Task: estimate the GGA-PBEsol result for Nb$_3$Se [Pm$\bar{3}$n].
Answer: formation energy -0.26 eV per atom

Q: What does r²SCAN give for BCaPt$_2$ [P6$_2$22]?
A: The volume is 16.2 Å³ per atom.

Q: What does r²SCAN give for ScMg8 [I4/mmm]?
A: The field gradient Vzz (Sc) is 0.10 ×10²¹ V/m², the field gradient's asymmetry (Sc) is 0.00, the quadrupole coupling size (Sc) is 0.507 MHz and the highest NQR line (Sc) is 0.109 MHz.

Task: estimate the r²SCAN result for BPd$_3$(10$\bar{1}$1) [P6$_3$22] (outermost layer a half layer of Pd, subsurface Pd and Pd).
Answer: work function 4.63 eV

Q: What does r²SCAN+rVV10 give for SrCl$_2$·6H$_2$O [P321]?
A: The field gradient Vzz (Sr) is 0.47 ×10²¹ V/m², the field gradient's asymmetry (Sr) is 0.00, the quadrupole coupling size (Sr) is 3.46 MHz, the highest NQR line (Sr) is 0.576 MHz, the field gradient Vzz (Cl) is -2.38 ×10²¹ V/m² and the field gradient's asymmetry (Cl) is 0.00.

Task: estimate the r²SCAN result for ordered Hf$_{0.5}$Ti$_{0.5}$Ga [P4/mmm].
Answer: colour CIELAB (L*) 74, colour CIELAB (a*) 2, colour CIELAB (b*) 1 and colour CIELAB (C*) 3

Q: What does HSE give for H$_4$Sn [C2/c]?
A: The computed least direct gap is 6.35 eV and the computed band gap with spin-orbit coupling is 5.94 eV.

Task: estimate the r²SCAN result for CeFeSi$_2$ [P$\bar{1}$].
Answer: nearest neighbours (Fe–Si) 2.28 Å and nearest neighbours (Ce–Si) 2.95 Å

Task: estimate the r²SCAN result for TaRu2P [Pnma].
Answer: interband ε2 (0.5 eV) 19, interband ε2 (0.75 eV) 17, interband ε2 (1 eV) 20, interband ε2 (1.25 eV) 22, interband ε2 (1.5 eV) 30 and interband ε2 (2 eV) 32

Q: What does r²SCAN+rVV10 give for NpSe2I2 [C2/m]?
A: The cohesive energy is 3.71 eV/atom, the density is 6.00 g/cm³ and the formation energy with spin-orbit coupling is -1.042 eV/atom.

Q: What does r²SCAN+rVV10 with HSE06 band edges give for a vacant Hg site in ordered Hg$_{0.25}$Cd$_{0.75}$Se [P$\bar{4}$3m]?
A: The unpaired electrons (charge +2) is 0.00, the unpaired electrons (charge -1) is 1 and the unpaired electrons (charge -2) is 0.00.

Task: estimate the r²SCAN result for Ge$_2$In$_2$La$_5$ [Cmce].
Answer: nearest neighbours (Ge–Ge) 2.79 Å, nearest neighbours (La–Ge) 3.14 Å and nearest neighbours (La–In) 3.30 Å

Task: estimate the r²SCAN+rVV10 result for IrPdPt [P4/nmm].
Answer: volume 14.6 Å³ per atom

Task: estimate the r²SCAN result for Cu$_3$Mn(112) [I4/mmm] (outermost layer Cu3Mn, subsurface Cu3Mn).
Answer: moment within spheres of topmost atoms (Mn) 4.09 μB

Q: What does r²SCAN give for Hf$_2$Mo$_3$N$_6$(11$\bar{2}$2) [P6$_3$/mcm]?
A: The work function is 4.24 eV.

Q: What does rev-vdW-DF2 give for t-Se (+3% axial strain in the [11$\bar{2}$0] direction)?
A: The computed smallest direct gap is 0.592 eV.
As measured, unstrained Se (P3221) has a smallest direct gap of 1.95 eV (at an unstated temperature).